First-principles data

When WFeN2 (space group P63/mmc) is calculated with r²SCAN, the modulus of elasticity in shear is 104 GPa and the Young's modulus E is 279 GPa.

We ran r²SCAN on Al2ZnCu2Se5 (space group C222) and found that its formation enthalpy is -0.76 eV atom⁻¹.

Experimentally, V2BiGdO8 (alloy, I41/amd) has a band gap of 2.6 eV (diffuse reflectance). When V2BiGdO8 (space group I-4) is calculated with r²SCAN, the calculated smallest direct band-gap energy E_g,dir is 2.89 eV.

When Cr5F13 (space group P-1) is calculated with r2SCAN+U, the mass per unit volume is 3.70 g/cc and the energy above the lowest-energy combination of other phases is 28 meV/atom.

When Ni3P4S2 (space group P21/c) is calculated with HSE06, the calculated smallest direct band-gap energy E_g,dir is 2.21 eV.

When WHfSi (space group I4mm) is calculated with MACE-MPA-0 (machine-learned potential), the average volume per atom is 16.5 Å^3/atom.

We ran HSEsol on NaZnP (space group P63/mmc) and found that its average volume per atom is 19.7 Å^3/atom.

We ran r²SCAN on ZnCa (space group Cmcm) and found that its phonon contribution to the resistivity at room temperature along the best-conducting axis is 11.39 μΩ cm, its maximum-to-minimum directional resistivity ratio is 3.08, its ρ_ph(77 K) from Ziman's formula with r2SCAN is 3.45 μΩ cm, its phonon-limited temperature coefficient of resistivity α (r2SCAN, 300 K) is 0.35 % per K, its Drude mean free time of electrons at room temperature from the r2SCAN functional is 10.4 fs and its Drude plasma frequency calculated with r2SCAN is 5.15 eV.

When MnYCaGe2 (space group Cmcm) (transition: Néel) is calculated with PBE force theorem, the θ_CW (magnetic force theorem) is -843 K.

When SnTiS3 (space group P21/m) is calculated with HSE06, the calculated electronic band gap is 1.13 eV.

We ran r2SCAN+rVV10 on double perovskite BiLuBa2O6 and found that its O2 release energy is 4.32 eV per molecule and its first-step weight loss due to O2 release is 2.1 %.

We ran r²SCAN on Ba3Al2Sn2 (space group Immm) and found that its electronic DOS in a window of about ±0.2 eV centered on the Fermi energy is 0.327 states/eV per atom.